DFT results

monoclinic Co6CuAu in P2/m, no. 10
functional: r²SCAN
volume: 11.9 Å³ per atom

tetragonal Ta3W2Nb in P4/mmm, no. 123
functional: SevenNet-l3i5 (machine-learned potential)
volume: 17.4 Å³ per atom

monoclinic Li2V2(PO4)3 in P21/c, no. 14
functional: r2SCAN+U
other spins edge below the valence band top: 1.59 eV
other spins edge above the conduction band bottom: 0.99 eV

cubic NbNiIn in F-43m, no. 216
functional: r2SCAN shifted to the HSE06 gap
direct absorption at 589 nm: 100 per μm
efficiency of an ideal solar cell 0.5 μm thick by direct absorption: 0.2 %

tetragonal LaIr2Ge in I41/amd, no. 141
functional: r²SCAN
quadrupole coupling size (Ge): 22.7 MHz
highest NQR line (Ge): 3.76 MHz

fluorite-type BaF2, initial space group C2/m
functional: SCAN0
computed smallest direct gap: 9.880 eV
expt.: smallest direct gap = 11.0 eV (far-UV reflectance)

hexagonal Cs3Fe2Br9 in P63/mmc, no. 194
functional: r2SCAN+U+rVV10 and HSE06
highest polar longitudinal frequency: 256 cm-1

tetragonal Fe2Ni9Zn in P4/mmm, no. 123
functional: r²SCAN
remark: metallic, and in good metals electrons carry most of the heat
bulk over shear modulus: 2.04
longitudinal sound speed: 6.13 km/s
transverse sound speed: 3.34 km/s
mean sound speed: 3.72 km/s
Debye temperature: 500 K
minimum lattice thermal conductivity: 1.5 W/(m K)

triclinic C13H9F2NO in P-1, no. 2
functional: HSE06
computed least direct gap: 4.17 eV
computed band gap with spin-orbit coupling: 4.09 eV

monoclinic SmSnF7 in P21/c, no. 14
functional: r²SCAN
mean Bader basin volume (Sm): 14.5 Å³
mean Bader basin volume (Sn): 9.2 Å³
mean Bader basin volume (F): 15.4 Å³

triclinic C30H38S12 in P-1, no. 2
functional: r2SCAN+rVV10
hole mass (at 2° from a): 3.2 m_e
hole mass (at 4° from b): 15 m_e

hexagonal Sc2O2S in P63/mmc, no. 194, magnesium at the scandium position, growth conditions giving the lowest defect formation energy
functional: r2SCAN with HSE06 band edges
formation energy with Fermi level at valence band top (charge 0): 1.64 eV
formation energy with Fermi level at valence band top (charge -1): 1.70 eV